DFT results

r²SCAN predicts that MnCoSb<sub>2</sub> [Pmma, no. 51] has a volume of 19.0 Å³/atom.
r²SCAN gives strontium fluorosilicate [Fm-3m, no. 225] a volume of 17.2 Å³/atom.
r²SCAN predicts that PuBrF [P4/nmm, no. 129] has a volume of 21.2 Å³/atom.
Measurements on Cs2Ag2TiS4 (P42/mcm) find a volume of 27.35 Å³/atom (153 K, diffraction). BEEF-vdW predicts that Cs<sub>2</sub>Ag<sub>2</sub>TiS<sub>4</sub> [P4<sub>2</sub>/mcm, no. 132] has a volume of 29.9 Å³/atom.